r2SCAN meta-GGA predicts that the Ca-Rh compound CaRh3 (space group C2/m) has a calculated bandgap energy of 0.0 eV.
r2SCAN meta-GGA predicts that Ru2CrGe (space group Fm-3m) has a calculated bandgap energy of 0.1 eV.
mTASK gives anorpiment (As2S3) (at 2 GPa) a calculated bandgap energy of 2.5 eV. When As2S3 (amorphous) at ambient pressure is measured, the optical gap is 2.28 eV (300 K, photon energy where absorption coefficient is 100 cm-1, optical absorption).
r2SCAN+rVV10 predicts that the calcium hafnium titanium selenide CaHf3TiSe8 (space group R-3m) has a calculated bandgap energy of 0.0 eV.
SCAN gives the Zr-Cr-Au compound Zr2CrAu (space group P4/mmm) (in the unit cell of Zr2MoAu) a calculated bandgap energy of 0.0 eV.
vdW-DF2 gives Cu2HgSnSSe3 (space group Amm2) a calculated bandgap energy of 0.0 eV.
HSE06 hybrid DFT gives Cs2SnTe3 (space group C2/m) a calculated bandgap energy of 1.8 eV.
r2SCAN meta-GGA predicts that the Sr-Ca-Pd compound Sr2Ca3Pd2 (space group C2/m) has a calculated bandgap energy of 0.0 eV.
HSE06 hybrid DFT predicts that the cesium lithium tantalum selenide CsLi2TaSe4 (space group Ama2) has a calculated bandgap energy of 3.0 eV.
HSE06 hybrid DFT predicts that the rubidium potassium iridium oxide Rb2K2IrO4 (space group C2/m) has a calculated bandgap energy of 2.3 eV.
GLLB-SC gives 3C-SiC (space group F-43m) a calculated bandgap energy of 2.5 eV. In experiments on it, the band gap is 2.3 eV.
HSE06 hybrid DFT predicts that CuGeF4 (space group C2/c) has a calculated bandgap energy of 2.8 eV.
HSE06 hybrid DFT gives the sodium silver platinum chloride NaAg2PtCl8 (space group P2/m) a calculated bandgap energy of 0.4 eV.
HSE06 hybrid DFT gives C6H13NO2 (space group P1) a calculated bandgap energy of 6.8 eV.
HSE06 hybrid DFT predicts that Ca12Al14O33 (space group I-4) has a calculated bandgap energy of 3.2 eV. In experiments on Ca12Al14O33 (I-43d), the band gap is 6.5 eV (undoped insulator, to cage conduction band).
G0W0 with spin-orbit coupling gives GaVO4 (space group P3121) a calculated bandgap energy of 6.0 eV.